## KNbO3 (cubic, Pm-3m, Z = 1, 710 K)
Experimental results
volume of the conventional unit cell: 65.06 Å³, or 13.01 Å³ per atom

## Fe3Si (cubic AlFe3-type, Fm-3m, 16 atoms per cell, powder, 300 K, X-ray diffraction)
Experimental results
volume of the conventional unit cell: 180.4 Å³, or 11.27 Å³ per atom

## ZrB2 (AlB2 type, P6/mmm, 3 atoms per cell)
Experimental results
volume of the conventional unit cell: 30.66 Å³, or 10.22 Å³ per atom

## LaCuW2O8 (P-1, 24 atoms per cell, diffraction)
Experimental results
volume of the conventional unit cell: 323.9 Å³, or 13.50 Å³ per atom